We ran r2SCAN on Pd2SnGe (Pmn21) and found that its formation energy per atom is -0.5 eV/atom.

We ran r²SCAN+rVV10 on a film of hexagonal YSi2 (11-20) on InN (10-10) (remark: this method failed a lab check: work of separation) and found that its work of separation is 1.70 J/m^2.

We ran HSE12s on thallium gallium telluride (TlGaTe2) (No. 156) and found that its calculated minimum direct energy gap is 0.331 eV.

When Cr1 F6 Na1 Rb2 (No. 225) is calculated with PBEsol, the maximum spin magnetic moment on a single atom is 2.496 Bohr magnetons.

When PbFCl-type lead fluoroiodide is calculated with r²SCAN+rVV10 shifted to the HSE06 gap, the calculated absorption threshold measured from the band-gap energy is 0.99 eV, the direct absorption onset at α = 10 μm⁻¹ is 3.93 eV, the direct absorption coefficient at 589 nm is 0.00 per μm and the η_max of an ideal 0.5 μm thick solar cell (direct transitions only) is 0.9 %.

When Cu2AuAl (P4/mmm) is calculated with r2SCAN, the Cu-site Vzz is -2.45 ×10²¹ V/m², the asymmetry parameter of the electric field gradient at Cu is 0.18, the absolute value of the nuclear quadrupole coupling constant of copper is 13.0 MHz, the highest ν_NQR(Cu) is 6.56 MHz, the Al-site Vzz is 0.15 ×10²¹ V/m² and the asymmetry parameter of the electric field gradient at Al is 0.00.

When Al1 La1 O5 Ti1 (No. 15) (under biaxial strain of +1.5% in the (001) plane) is calculated with PBEsol (remark: doubtful), the hole effective mass (harmonic mean over directions) is 3.732 m0.

We ran r2SCAN on the (0001) surface of NaBC (P63/mmc) and found that its surface energy is 0.9 J/m^2.

When ordered TiPtGe0.5Si0.5 (No. 115) is calculated with SevenNet-l3i5 (machine-learned potential), the frequency of the lowest Γ-point optical mode (negative values denote imaginary frequencies) is 89.13 cm^-1.

We ran r²SCAN+rVV10 on As2 Bi2 Sr1 (No. 166) and found that its DOS(EF) (with SOC) is 0.32 per eV per atom.

When ordered MgGe0.5Si0.5P2 (No. 82) is calculated with r2SCAN (remark: doubtful), the electron effective mass m* is 0.38 m0.

When a film of CaSb2O6 (10-11) on TiO2 (101) (P4_2/mnm) is calculated with r²SCAN+rVV10, the work of separation is 1.26 J/m^2, the shortest distance across the interface is 1.87 angstrom and the interfacial dipole energy is 0.0344 eV.

When a neutral silicon vacancy (next to 8 Mo and 2 Si) in Mo8 Si6 Ta1 V1 (No. 5) (32-atom simulation cell) is calculated with r2SCAN, the electronic DOS in a window of about ±0.4 eV centered on the Fermi energy is 0.628 states/eV per atom.

When Co5 Zr1 (No. 216) (uniaxially strained by -3.6% along [111]) is calculated with PBEsol, the cell length a is 6.593 angstrom, the ρ is 8.958 g/cm³, the average nearest-neighbor distance is 2.413 angstrom, the minimum first-shell coordination distance d_min of Zr is 2.698 angstrom, the maximum first-shell bond length around zirconium is 2.877 angstrom and the average transverse strain is 1.178 %.

When free carriers (electrons) in Ba1 Mg2 Pb2 (No. 129) is calculated with HSE06 with spin–orbit coupling, the S (900 K, doping 1e+18 cm⁻³) is -45 uV/K, the S (900 K, doping 1e+19 cm⁻³) is -45 uV/K and the S (900 K, doping 1e+20 cm⁻³) is -42 uV/K.

We ran r²SCAN+rVV10 on Ba3 Li4 Sb4 (No. 71) and found that its absorptive part of the interband relative permittivity at 3 eV is 14 and its absorptive part of the interband relative permittivity at 5 eV is 7.9.

We ran PBEsol on Al3GaSb2Bi2 (Fmm2) (-3% uniaxial strain along [010], other dimensions held) and found that its frequency of the lowest Γ-point optical mode (negative values denote imaginary frequencies) is 40.90 cm^-1.

When B1 Hf1 Nb1 Sn1 (No. 164) is calculated with r2SCAN, the CIE 1976 lightness is 75, the a* is 1, the b* is -2 and the C* value in CIELAB color space is 2.

We ran r2SCAN on As17 Si4 Sm18 (No. 166) and found that its ρ is 6.78 g/cm³, its E_compound − E_competing phases is 37 meV per atom and its N(EF) is 0.12 per eV per atom.

We ran r²SCAN with spin–orbit coupling on valence-band holes in elpasolite-type (NH4)2NaGaF6 (remark: The holes are so heavy that they may hop rather than move in bands, which the calculation assumes) and found that its S (300 K, doping 1e+18 cm⁻³) is 839 uV/K, its S (300 K, doping 1e+19 cm⁻³) is 640 uV/K, its S (300 K, doping 1e+20 cm⁻³) is 442 uV/K and its S (300 K, doping 1e+21 cm⁻³) is 244 uV/K.

We ran r²SCAN+D3(BJ) on MoW3Te8 (Pm) and found that its Mo–neighbour distance averaged over the 8 closest atoms is 2.785 angstrom and its W–neighbour distance averaged over the 8 closest atoms is 2.783 angstrom.

We ran r2SCAN on a (001)-oriented In2 Pt1 Sr1 surface (No. 63) (In-terminated, with SrPt beneath) and found that its shift of the outer In atoms toward the vacuum, relative to the slab midplane is -0.06 angstrom.

We ran r²SCAN with HSE06 band edges on a tantalum-on-magnesium antisite defect in 1:2 ordered perovskite barium magnesium tantalate (in the growth environment that most promotes this defect) (remark: further charges may be stable) and found that its formation energy (charge +3, Fermi level at VBM) is -11.73 eV.

When SrNb2O6 (P-31m) is calculated with r2SCAN, the formation energy per atom is -3.2 eV/atom.

We ran r2SCAN on Au1 Ba5 Rh2 (No. 140) and found that its absorptive part of the interband relative permittivity at 3 eV is 8.8 and its absorptive part of the interband relative permittivity at 5 eV is 4.0.

We ran B3LYP on marcasite chromium diantimonide and found that its volume is 25 Å³ per atom. Measurements on it find a volume of 22.59 Å³/atom (diffraction).

We ran r2SCAN on a (100)-oriented C15 uranium dialuminide surface (terminated by 2 Al, with U beneath and, on the other side, U-terminated, with 2 Al beneath) and found that its averaged surface energy E_surf is 1.57 J/m^2 and its average isotropic surface stress (positive = tensile) is 1.1 N/m.

When Cs2CdPdCl6 (I4/mmm) is calculated with r²SCAN+rVV10, the volume is 28 Å³ per atom.

When B1 Ga3 P4 (No. 115) (+2.25% biaxial strain in (001), no Poisson relaxation) is calculated with rSCAN, the strain energy is 12.44 meV per atom and the average of the two in-plane principal stresses (tension taken as positive) is 4.666 GPa.

We ran PBE0 on Rb2 Sn1 Te4 Zn1 (No. 121) and found that its calculated minimum direct energy gap is 2.597 eV, its Voigt–Reuss–Hill shear modulus is 9.66 GPa, its Hill Young's modulus EH is 24.20 GPa, its C11 is 27.60 GPa, its C12 is 10.03 GPa and its C13 is 6.17 GPa.

When Ga2 Os1 (No. 70) is calculated with PET-OMAD-S (machine-learned potential), the Voigt–Reuss–Hill shear modulus is 81.72 GPa, the Hill Young's modulus EH is 213.2 GPa, the ν (Hill average) is 0.304, the longitudinal wave speed cL in a polycrystal is 4.724 km/s, the polycrystalline transverse sound velocity is 2.506 km/s and the elastic Debye temperature θD is 345.8 K.

We ran r²SCAN+rVV10 on Al4 As2 S3 (No. 1) and found that its total magnetic moment per atom is 0.0 μB per atom.